Computed values

[r2SCAN+rVV10] hexagonal MoWS4 (P-6m2, no. 187): bulk modulus = 59 GPa
[r2SCAN+U+rVV10] monoclinic (NH4)2Mn3(P2O7)2·2H2O (P2_1/c, no. 14): Vzz(N) = -1.25 ×10²¹ V/m², η of the EFG at N = 0.98, magnitude of CQ(N) = 0.617 MHz, highest pure quadrupole resonance frequency of nitrogen = 0.614 MHz
[r2SCAN+rVV10] rhombohedral ReLi2Br6 (R-3, no. 148) (remark: not the ground state; doubtful): harmonic mean of the directional hole effective masses = 1.984 m0
[HSE06] orthorhombic Li3ClI2 (Imm2, no. 44): calculated lowest direct bandgap = 5.295 eV
[r2SCAN] orthorhombic Sn2La5Ge (Pbam, no. 55): volume dependence of the magnetic moment, ∂ln m/∂ln V = 0.52, bulk modulus = 47.8 GPa
[r2SCAN] cubic metallic silver (Fm-3m, no. 225): G = 29.2 GPa, modulus of elasticity in tension = 80.1 GPa, negative ratio of transverse to axial strain = 0.37, density = 10.4 g/cm3, bulk modulus = 103 GPa, elastic anisotropy index Aᵁ = 1.5; vs measured: shear modulus = 30.3 GPa (293 K, isotropic aggregate), Young's modulus = 83 GPa (polycrystal, annealed, commercial purity), Poisson's ratio = 0.37 (fcc), density = 10.49 g/cm³ (at STP), bulk modulus = 101 GPa (fcc, 298 K)
[r2SCAN+rVV10] orthorhombic PaAg2Cs2Te4 (C222, no. 21): magnitude of the spin contribution to the protactinium magnetic moment in the presence of SOC = 0.80 μB
[r2SCAN] tetragonal Pd4Ba2As3P (P-4m2, no. 115): mean atomic volume = 21 Å3/atom
[OFR2] tetragonal Zn3AuPd2 (P4/mmm, no. 123): DOS within ~0.4 eV of EF = 0.302 states/eV per atom
[r2SCAN+rVV10] hexagonal molybdenum sulfoselenide (P-6m2, no. 187), (0001) face, terminated by Se over Mo, from the bulk band edges: surface ionization potential (IP) = 5.3 eV
[the study of a defect in HSE06 (with r2SCAN's lattice and size correction)] Bi7Ta3O18 (P1), W on Ta's site: EC − ED (HSE06) = 0.87 eV, defect acceptor charge transition level (CTL) relative to EV from the HSE06 hybrid functional = 3.36 eV, min(ET − EV, EC − ET) for the deepest defect level in HSE06 = 0.87 eV
[r2SCAN] Pd2Ga2Ge (P-3m1): DOS within ~0.2 eV of EF = 0.261 states/eV per atom, ħω_p (directional average) = 5.511 eV, free-carrier plasma energy in the ab plane = 6.166 eV, Drude plasma energy ħω_p along the c axis = 3.884 eV, directionally averaged resistivity–mean free path product = 14.82 10⁻¹⁶ Ω m², ρλ figure of merit for basal-plane transport = 12.06 10⁻¹⁶ Ω m²
[r2SCAN] rhombohedral Sc3Tl2NaF12 (R-3m, no. 166): Tl 6s orbital occupancy per atom = 1.9, centre of gravity of the occupied Tl 6s states with respect to the top of the valence band = -1.41 eV, Tl 6p orbital occupancy per atom = 0.3, centre of gravity of the occupied Tl 6p states with respect to the top of the valence band = -1.84 eV, Sc 3d orbital occupancy per atom = 1.0, centre of gravity of the occupied Sc 3d states with respect to the top of the valence band = -3.11 eV
[r2SCAN] orthorhombic FeMnAs (Cmc2_1, no. 36): G = 30 GPa, modulus of elasticity in tension = 81 GPa
[r2SCAN] WC-type ZrS (P-6m2): mean atomic volume = 18 Å3/atom; vs measured: ZrS (P4/nmm): volume = 19.88 Å³/atom (diffraction)
[rVV10] C3H6N8 (P-1), at 1 GPa: mean atomic volume = 8 Å3/atom; vs measured: C3H6N8 (P-1) at ambient pressure: volume = 8.57 Å³/atom (150 K, diffraction)
[r2SCAN+D3(BJ)] monoclinic GaRhBr6 (C2, no. 5): minimum optical phonon frequency ω_min at the Γ point (imaginary modes negative) = 73.00 cm⁻¹
[r2SCAN] monoclinic Zr2AgLi3S6 (C2/m, no. 12): E_hull = 40 meV atom⁻¹, cohesive energy = 4.56 eV/atom, density = 3.76 g/cm3
[r2SCAN] orthorhombic dipalladium silicide (Pnma, no. 62), (100) face, terminated by Pd over Pd and 2 Si: E_surf = 1.5 J/m2
[r2SCAN] langasite-type Ba3Zn3TeO14P2: powder SHG coefficient = 0.93 pm/V, d_max for E(2ω) ∥ E(ω) = 1.35 pm/V, Miller's delta = 0.095 pm/V
[r2SCAN+rVV10] ZrSi(010) (Cmcm)/NiSi(001) (Pnma) interface: work of separation (WoS) = 2.80 J/m2, minimum distance across the interface d_min = 2.24 Å, contact potential difference V_CPD = -0.02 eV
[r2SCAN] cubic ZnAuLa2 (Fm-3m, no. 225): density of electronic states at εF = 0.71 per eV per atom
[r2SCAN] orthorhombic Fe2ScSiC (Cmcm, no. 63): bulk modulus = 154 GPa
[HSE06+D3(BJ)] triclinic C18H10Cl2 (P-1, no. 2): calculated lowest direct bandgap = 1.798 eV, harmonic mean of the directional hole effective masses = 3.264 m0